crystal; space group; case; method; remark; result; lab value
RaSeF6; R-3m; -; HSE06; -; calculated E_gap 5.6 eV; -
Yb2Be2NiSi2O10; P21/c; -; r²SCAN+U; -; "conduction-band density-of-states effective mass 22 m_e; conduction-band effective DOS at 300 K 2.6e+21 cm^-3; CB1–CB2 separation within the CBM spin channel 0.00 eV; energy separation to the opposite-spin conduction band minimum 3.43 eV; valence-band hole effective mass 9.5 m_e; DOS effective mass m*_DOS (holes) 5.6 m_e"; -
Ag6NbCl12; R-3; -; r²SCAN+rVV10; -; "plasma frequency 1.02 eV; rms Fermi velocity ⟨v_F²⟩^(1/2) 1.33 ×10⁵ m/s; bulk resistivity × electron mean free path 70.9 ×10⁻¹⁶ Ω m²; minimum unscreened plasma frequency 0.33 eV; maximum Drude plasma frequency 1.22 eV; product of resistivity and electron mean free path along the most favourable axis 49.3 ×10⁻¹⁶ Ω m²"; -
SrZnOS; Pbca; -; r²SCAN; -; "principal EFG component V_zz at the Sr site -8.47 ×10²¹ V/m²; EFG asymmetry (Sr) 0.15; Sr quadrupolar coupling magnitude 62.5 MHz; position of the highest-frequency peak in the strontium NQR spectrum 10.4 MHz; principal EFG component V_zz at the Zn site -5.94 ×10²¹ V/m²; EFG asymmetry (Zn) 0.40"; -
YAuS2; R-3m; V_S center, in the growth that favours it most; r²SCAN+rVV10 with HSE06 band edges; -; "E_form at the VBM (q = +2) 1.31 eV; E_form at the VBM (q = 0) 2.31 eV"; -
orthorhombic In2W3O12; -; -; HSE06; -; calculated E_gap 6.2 eV; -
Mg3Ti2TaN6; C2/m; -; r²SCAN; -; "principal EFG component V_zz at the Ti site -0.73 ×10²¹ V/m²; EFG asymmetry (Ti) 0.40; Ti quadrupolar coupling magnitude 4.33 MHz; position of the highest-frequency peak in the titanium NQR spectrum 0.913 MHz; principal EFG component V_zz at the Ta site -3.85 ×10²¹ V/m²; EFG asymmetry (Ta) 0.94"; -
ScTeI; Pmmn; -; r²SCAN+rVV10 shifted to the HSE06 gap; -; "index of refraction along a at a wavelength of 589 nm 3.48; refractive index for 589 nm light polarised parallel to the b-axis 3.55; refractive index along the c axis at 589 nm 2.87"; -
K3Ag3Bi2; R-3m; -; SevenNet-0 (machine-learned potential); -; V/N 34 Å³ per atom; -
YPt7Bi2P2; I4/mmm; -; r²SCAN; -; "number of electrons in occupied 4d states per Y atom 2.2; Y 4d-band center vs. E_F (occupied states) -3.74 eV; number of electrons in occupied 5d states per Pt atom 8.9; Pt 5d-band center vs. E_F (occupied states) -3.67 eV; number of electrons in occupied 6s states per Bi atom 1.9; Bi 6s-band center vs. E_F (occupied states) -10.94 eV"; -
Cs2SnCl3Br; I4mm; -; LDA; -; V/N 35 Å³ per atom; -
La3Rh2Pd2Sn4; Immm; -; r²SCAN; -; "mean Bader atomic volume of lanthanum 23.3 Å^3; mean Bader atomic volume of rhodium 21.2 Å^3; mean Bader atomic volume of palladium 26.3 Å^3; mean Bader atomic volume of tin 25.2 Å^3"; -
Mg2CdZn2Te5; I-4m2; electron carriers; HSE06 + spin-orbit coupling; -; "maximum S²σ/τ at 300 K 1.5 ×10¹⁰ W/(m K² s); maximum S²σ/τ at 600 K 4.8 ×10¹⁰ W/(m K² s); maximum S²σ/τ at 900 K 15 ×10¹⁰ W/(m K² s)"; -
Sr5Mn5O13; P4/m; -; r²SCAN+U and PBEsol+U; -; "high-frequency dielectric constant 7.51; ε_ion 15.0; optical index n 2.74; birefringence 0.172; sub-gap reflectivity R 0.216; optical polarizability 46.3 Å³ per formula unit"; -
CrSe2; R-3m; -; HSE06; -; calculated E_gap 0.0 eV; CrSe2 (1H (trigonal prismatic) monolayer, P63/mmc): band gap 0.75 eV (monolayer, film, nanostructure, scanning tunneling spectroscopy)
Sc4SiO8; C2/m; -; MACE-MPA-0 (machine-learned potential); -; minimum optical phonon frequency ω_min at the Γ point (imaginary modes negative) -216.2 1/cm; -
fluorite CaF2 (110) grown on orthorhombic Ca3SiO (100); -; -; r²SCAN+rVV10 with HSE06 band edges; -; "hole barrier from CaF2 into Ca3SiO -7.70 eV; electron barrier from Ca3SiO into CaF2 1.24 eV"; -
SrCo2Si2; Fddd; -; HSE06; -; maximum absolute local magnetic moment on Co (atomic-sphere integration) 1.06 μB; -
Cr2As; P4/nmm; -; r²SCAN; -; "average Cr Bader charge 0.67 e; average As Bader charge -1.34 e"; -
BiSiTe3; P-31m; electron carriers; r²SCAN + spin-orbit coupling; The undoped crystal's own electrons and holes change the coefficient by 10 μV/K or more up to 10¹⁸ per cm³ at 600 K and up to 10¹⁹ at 900 K, and the second set's often at heavier doping and lower temperature too. Those values hang on the gap, and on giving electrons and holes the same relaxation time. r2SCAN usually makes a gap too narrow. HSE06 gives these bands a gap of 0.34 eV; "peak thermoelectric power factor per relaxation time at 300 K for a thermopower magnitude of 100 μV/K or more 1.8 ×10¹⁰ W/(m K² s); peak thermoelectric power factor per relaxation time at 600 K for a thermopower magnitude of 100 μV/K or more 8.4 ×10¹⁰ W/(m K² s)"; -
ZnNb2B6; P6/mmm; -; BEEF-vdW; -; heat of formation -0.4 eV atom⁻¹; -
alpha-NbO2(100) slab; -; O termination above O and Nb, from the bulk band edges; HSE06; -; surface ionisation energy 5.0 eV; -
Li3Pd(100) slab; Fm-3m; half a layer of Li termination above LiPd; r²SCAN; -; surface energy γ 0.7 J/m2; -
α-GeTe; R3m; interstitial Ni, in the growth that favours it most; r²SCAN+rVV10 with HSE06 band edges; -; "E_form at the VBM (q = +3) 2.17 eV; E_form at the VBM (q = +2) 1.75 eV; E_form at the VBM (q = 0) 1.27 eV; E_form at the VBM (q = -1) 2.19 eV; E_form at the VBM (q = -2) 3.04 eV"; -